Simulation summary

Crystal; Space group; System; Method; Result; measured
Sr₂ZnN₂; #139; ε_biax = +0.75% in the (001) plane; DFT-PBEsol; "energy relative to the unstrained cell 0.870 meV/atom; mean in-plane stress, positive in tension 1.040 GPa"; -
KSnAs; P63mc; -; DFT-r2SCAN; "density 4.07 g/cm³; energy above competing phases -37 meV/atom; cohesive energy 2.81 eV/atom"; -
Na₂Sr₂MnTe₄; #131; -; DFT-r2SCAN; calculated band gap 2.20 eV; -
rock-salt NaF; -; uniaxial strain ε = +1% along [111]; HSE06@PBE; calculated band gap 8.40 eV; unstrained NaF (Fm-3m): band gap 11.5 eV (approximate value)
ZnAs₂; #141; -; r2SCAN+rVV10; energy of formation -0.12 eV/atom; ZnAs2 (P21/c): formation enthalpy -41.8 kJ/mol (single crystal, 298.15 K)
orthorhombic ZnGeN₂; -; -; r2SCAN with independent particles and HSE06's gap, at long wavelengths; "long-wave birefringence by independent particles 0.020; long-wave refractive index by independent particles 2.24"; ZnGeN2 (Pna21): refractive index 2.46 (film, at 632.8 nm, along c, ellipsometry)
rock-salt BaSe; Fm-3m; -; PBE+D3(BJ); calculated band gap 1.89 eV; band gap 3.6 eV
PbRhO₃; #227; non-spin-polarized; DFT-r2SCAN; volume 13.1 Å³/atom; -
MnPdCl₆; #148; -; r2SCAN+U+rVV10; "largest atomic moment 4.38 μB; magnetisation 0.00 T; lead of parallel spins over the best other order -15 meV per magnetic atom"; -
MnCoB₂; #11; -; DFT-r2SCAN; "density 7.01 g/cm³; cohesive energy 5.39 eV/atom; states at Fermi level 0.382 per eV per atom"; -
Cu Σ5(310) with Zr; -; -; PBE; "work of separation 3.25 J/m²; segregation energy -1.63 eV per solute; segregation energy of the least bound solute -1.63 eV; boundary expansion 1.13 Å"; -
rock-salt BaTe; -; ε_biax = +1% in the (001) plane; DFT-PBEsol; calculated band gap 1.44 eV; -